First-principles data

rVV10 gives MnAl in P4/mmm (at 5 GPa) a mean atomic volume of 12.4 Å³/atom.
HSE06+D3 gives Cs2Li2Cu2Te3 in I-4m2 a mean atomic volume of 26.1 Å³/atom.
r²SCAN+rVV10 gives Na2IrBr6 in P-31m, no. 162 a mean atomic volume of 28.6 Å³/atom.
r2SCAN meta-GGA gives BaAg4Ge in Cmcm, no. 63 a mean atomic volume of 23.9 Å³/atom.
r²SCAN+U gives SrFeRuO6 in P312 a mean atomic volume of 13.1 Å³/atom.
r2SCAN meta-GGA predicts that Pd3Zn2Si in Cmmm has a mean atomic volume of 13.9 Å³/atom.
Experiment gives KGaO2 (Pbca) a volume of 15.07 Å³/atom (diffraction). r2SCAN meta-GGA predicts that potassium metagallate in Pbca, no. 61 has a mean atomic volume of 15.0 Å³/atom.
r²SCAN+rVV10 predicts that RbHgBrCl2 in Cmcm, no. 63 has a mean atomic volume of 31.2 Å³/atom.
DFT (PBEsol) gives LuYO4 in Cm a mean atomic volume of 12.3 Å³/atom.
r2SCAN meta-GGA gives V5Au7 in C2/m, no. 12 a mean atomic volume of 16.3 Å³/atom.
In the lab, YF3 (Pnma) shows a volume of 11.95 Å³/atom (diffraction). DFT (PBEsol) gives yttrium fluoride in P6_3/mmc, no. 194 a mean atomic volume of 11.4 Å³/atom.
PET-OMat-S (machine-learned potential) gives IrRhCo8 in P2_1/m, no. 11 (2 + 2 superlattice) a mean atomic volume of 11.7 Å³/atom.
r2SCAN meta-GGA predicts that Ba4HfNb9O18 in P4/mmm, no. 123 has a mean atomic volume of 13.5 Å³/atom.
r2SCAN meta-GGA predicts that Sr2P2O5 in Immm, no. 71 has a mean atomic volume of 19.6 Å³/atom.
r²SCAN+U predicts that Rb5Ce2Cl12 in C2/m, no. 12 has a mean atomic volume of 33.1 Å³/atom.
r²SCAN0 gives Sr3Y8AgF32 in Cm, no. 8 a mean atomic volume of 13.0 Å³/atom.
PET-OMat-S (machine-learned potential) predicts that Ti2MoZr6N3 in C2/m has a mean atomic volume of 16.9 Å³/atom.
r2SCAN meta-GGA predicts that Sr2MnPt3Ga4 in P-4m2 has a mean atomic volume of 19.9 Å³/atom.
DFT (PBEsol) gives Ti2VC3 in P4/mmm a mean atomic volume of 9.5 Å³/atom.
Experiment gives ScPt3 (Pm-3m) a volume of 15.45 Å³/atom (diffraction). r²SCAN0 predicts that Cu3Au-type ScPt3 has a mean atomic volume of 15.5 Å³/atom.
r²SCAN+rVV10 gives CsCa2Br5 in Immm, no. 71 a mean atomic volume of 32.1 Å³/atom.
r2SCAN meta-GGA predicts that TaIrZn in Imm2, no. 44 has a mean atomic volume of 15.1 Å³/atom.
SevenNet-l3i5 (machine-learned potential) gives BaSrLa2N2O2 in R3m, no. 160 (R3m order with 10% unlike pairs) a mean atomic volume of 19.6 Å³/atom.
As measured, CuMnVO4 (Cmcm) has a volume of 11.67 Å³/atom (293 K, diffraction). r²SCAN+U+rVV10 predicts that CuMnVO4 in Cmcm, no. 63 has a mean atomic volume of 11.5 Å³/atom.
SevenNet-0 (machine-learned potential) predicts that Zr4RhGe in I422, no. 97 has a mean atomic volume of 20.1 Å³/atom.
r2SCAN meta-GGA gives Sr3ZrO5 in Immm, no. 71 a mean atomic volume of 16.1 Å³/atom.
DFT (PBEsol) gives ZrGaAl in Pmma, no. 51 (remark: doubtful: it relaxed to a cell whose proportions differ from the given one's by over 8%) a mean atomic volume of 17.4 Å³/atom.
r2SCAN meta-GGA predicts that SrCu2S2 in Fddd has a mean atomic volume of 18.9 Å³/atom.
MACE-MPA-0 (machine-learned potential) predicts that Co4Pd3Pt in I4/mmm has a mean atomic volume of 13.4 Å³/atom.
DFT (PBEsol) predicts that ordered Hf0.25Ti0.75Zn in I4/mmm, no. 139 has a mean atomic volume of 15.5 Å³/atom.
PET-MAD-S 1.6 (machine-learned potential) gives Sn6Pb2O in P-3m1, no. 164 a mean atomic volume of 26.1 Å³/atom.
r²SCAN+U predicts that AgZnFeF6 in P-31c has a mean atomic volume of 13.8 Å³/atom.